First-principles data

Q: What does DFT (r2SCAN) give for orthorhombic Ta3SiC (Cmcm)?
A: The rms displacement of Ta along the a axis at 298 K is 0.049 angstrom, the root mean square displacement (RMSD) of Ta along the crystallographic b axis at 298 K is 0.056 angstrom, the root-mean-square displacement of tantalum along the c axis at 298 K is 0.051 angstrom, the rms displacement of Si along the a axis at 298 K is 0.056 angstrom, the root mean square displacement (RMSD) of Si along the crystallographic b axis at 298 K is 0.062 angstrom and the root-mean-square displacement of silicon along the c axis at 298 K is 0.058 angstrom.

Q: What does DFT (r2SCAN) give for Co5ZnAl4 (P4/mmm)?
A: The electric field gradient V_zz at Zn is 0.25 ×10²¹ V/m², the asymmetry parameter η of the Zn EFG tensor is 0.93, the Zn NQCC (absolute value) is 0.734 MHz and the highest pure quadrupole resonance frequency of zinc is 0.196 MHz.

Task: estimate the hybrid DFT (HSE06) result for thortveitite-type Cd2As2O7.
Answer: calculated band gap 3.69 eV

Task: estimate the r2SCAN+U result for tetragonal perovskite KMnF3 (I4/mcm).
Answer: mean atomic volume 14.7 Å3/atom
Measurements on KMnF3 (Pm-3m) find a volume of 14.70 Å³/atom (298 K, diffraction).

Q: What does DFT (PBEsol) give for a neutral Ba-site vacancy (VBa) in tetragonal BaPt2Zn2 (I4/mmm) (25 atoms/cell)?
A: The DOS within ~0.4 eV of E_F is 0.361 states/eV per atom.

Task: estimate the DFT (r2SCAN) result for monoclinic Eu2(CO3)3 (C2).
Answer: effective electron mass at 18° to the ab-plane normal 20 m₀ and m_e* at 18° from a 49 m₀

Q: What does r2SCAN+rVV10 give for Pnma NiSi(001) on Cmcm InPO4(011)?
A: The shortest film–substrate distance is 1.68 angstrom and the dipole potential step across the interface is -2.13 eV.

Q: What does hybrid DFT (HSE06) give for triclinic Ag2Cr2O7 (P-1)?
A: The calculated smallest direct gap is 2.50 eV.

Q: What does PET-OMAD-S+D3(BJ) (machine-learned potential) give for monoclinic Zn4SbP3Br4 (Cm)?
A: The lowest zone-center optical phonon frequency (negative if imaginary) is 42.77 cm^-1.

Q: What does DFT (r2SCAN) give for monoclinic Sr2PtSbO6 (C2/m)?
A: The slope of E_g versus pressure is 3.9 meV/GPa, the calculated bandgap volume deformation potential α_V is -0.45 eV, the calculated direct-gap volume deformation potential a_V is -0.52 eV, the d ln μ/d ln V of the magnetic moment μ is 0.20 and the bulk modulus −V(∂P/∂V) is 115 GPa.

Task: estimate the DFT (r2SCAN) result for cubic VWTc2 (Fm-3m).
Answer: shear modulus of elasticity 138 GPa and E 357 GPa

Task: estimate the DFT (r2SCAN) result for monoclinic TaNb2W2Mo4 (C2/m).
Answer: CIELAB lightness 81, a* value 2, CIE b* 0.00 and C* 2

Task: estimate the r2SCAN+U result for triclinic NiVO3 (P-1) (temperature: 600 K).
Answer: frequency at which the normalised accumulated lattice thermal conductivity reaches 50% 87 cm^-1 and frequency at which the normalised accumulated lattice thermal conductivity reaches 90% 242 cm^-1

Q: What does r2SCAN+rVV10 give for amorphous La53Hf47 oxide (remark: a learned potential made the glass)?
A: The harmonic lattice specific heat C_V at 500 K is 0.338 J g⁻¹ K⁻¹ and the harmonic lattice specific heat C_V at 600 K is 0.347 J g⁻¹ K⁻¹.

Q: What does r2SCAN+rVV10 give for TaNi2Se3 (P21/m)?
A: The Ni 3d orbital occupancy per atom is 8.8, the DOS-weighted average of E − E_F over occupied Ni 3d states is -1.92 eV, the Ta 5d orbital occupancy per atom is 4.0, the DOS-weighted average of E − E_F over occupied Ta 5d states is -3.39 eV, the Se 4p orbital occupancy per atom is 4.4 and the DOS-weighted average of E − E_F over occupied Se 4p states is -3.94 eV.

Task: estimate the r2SCAN with spin–orbit coupling result for electrons in RbNbO3 (P-1) (remark: The electrons are so heavy that they may hop rather than move in bands, which the calculation assumes).
Answer: thermoelectric power at room temperature and a carrier density of 1e+18 cm⁻³ -690 μV K⁻¹, thermoelectric power at room temperature and a carrier density of 1e+19 cm⁻³ -492 μV K⁻¹, thermoelectric power at room temperature and a carrier density of 1e+20 cm⁻³ -296 μV K⁻¹ and thermoelectric power at room temperature and a carrier density of 1e+21 cm⁻³ -110 μV K⁻¹

Q: What does r2SCAN+U give for CoMnAlO4 (P4122)?
A: The local magnetic moment on Co is -2.50 Bohr magnetons and the local magnetic moment on Mn is 3.36 Bohr magnetons.

Q: What does r2SCAN+rVV10 shifted to the HSE06 gap give for AgBiSeS (P63mc)?
A: The calculated absorption threshold measured from the band-gap energy is 0.24 eV, the direct absorption edge (α = 10 μm⁻¹) is 1.91 eV, the α at 589 nm (direct transitions only) is 21 per μm and the photovoltaic efficiency limit of a 0.5 μm film from direct optical transitions is 24.6 %.

Task: estimate the DFT (r2SCAN) result for tetragonal FeCo3Ga4 (P4/mmm) (remark: metallic, and in good metals electrons carry most of the heat).
Answer: K/G 1.90, longitudinal wave velocity 5.54 km/s, S-wave velocity V_S 3.08 km/s, mean sound velocity v_m 3.43 km/s, Θ_D 447 K and minimum lattice thermal conductivity κ_min 1.2 W/(m K)

Task: estimate the DFT (r2SCAN) result for monoclinic Sr2HoIrO6 (C2/m) (remark: 4f levels left out).
Answer: DOS at the Fermi level (SOC included) 0.19 per eV per atom

Task: estimate the OFR2 result for L12 FePt3 (remark: in its own antiferromagnetic order).
Answer: total magnetic moment per atom 0.00 Bohr magnetons per atom
Measurements on FePt3 (disordered fcc, Fm-3m) find a saturation moment per atom of 1 μB (disordered by cold working, low temperature).

Task: estimate the DFT (r2SCAN) result for tetragonal BaCo4B4 (P4_2/n).
Answer: local magnetic moment on Co 0.60 Bohr magnetons

Task: estimate the r2SCAN+rVV10 result for P63/mcm Hf5Si3(10-10) on I41/amd HfSiO4(101).
Answer: shortest film–substrate distance 2.25 angstrom and dipole potential step across the interface 1.75 eV

Task: estimate the DFT (r2SCAN) result for tetragonal MoPt9Al2 (P4/mmm) (remark: metallic, and in good metals electrons carry most of the heat).
Answer: K/G 2.61, longitudinal wave velocity 4.66 km/s, S-wave velocity V_S 2.35 km/s, mean sound velocity v_m 2.63 km/s, Θ_D 318 K and minimum lattice thermal conductivity κ_min 0.86 W/(m K)

Q: What does DFT (r2SCAN) give for TaFeGa (Imma)?
A: The C44 is 124 GPa, the C55 is 118 GPa and the C66 is 113 GPa.

Q: What does DFT (r2SCAN) give for cubic TiNbWIr (F-43m)?
A: The formation enthalpy is -0.46 eV/atom.

Q: What does r2SCAN+rVV10 give for cubic V (110)/cubic Ca2Nb2O7 (110)?
A: The shortest film–substrate distance is 1.75 angstrom and the dipole potential step across the interface is 1.57 eV.

Q: What does hybrid DFT (HSE06) give for ScOBr (Pmmn)?
A: The calculated smallest direct gap is 4.90 eV.

Task: estimate the DFT (PBEsol) result for a Si-for-N substitution (SiN) (site 4 of 5) in orthorhombic Sc3GaN4 (Pmmm) (3.12% Si substitution).
Answer: total spin moment m_s of the cell 0.936 Bohr magnetons and largest local magnetic moment (spin contribution) 0.188 Bohr magnetons

Task: estimate the MS-PBEl result for a neutral Ge-site vacancy (VGe) (next to 2 Ge, 2 Pd and 4 Pt) in monoclinic Pt7PdGe3Si5 (Pm) (32-atom host supercell, chemical potentials taken from the elemental phases) (remark: doubtful: it includes the strain energy of another functional's geometry).
Answer: defect formation enthalpy ΔH_f 0.96 eV

Q: What does r2SCAN+rVV10 give for monoclinic Rb2SmYTe4 (P2/m)?
A: The Y–Te nearest-neighbor distance is 3.11 angstrom, the Sm–Te nearest-neighbor distance is 3.14 angstrom and the Rb–Te nearest-neighbor distance is 3.60 angstrom.

Q: What does r2SCAN+rVV10 give for Na3LiNp2Se6 (C2/m)?
A: The Np 6d orbital occupancy per atom is 2.3, the Np 5f orbital occupancy per atom is 3.9, the occupied Np 5f band centre relative to the VBM is -0.70 eV, the Se 4p orbital occupancy per atom is 4.7 and the occupied Se 4p band centre relative to the VBM is -1.65 eV.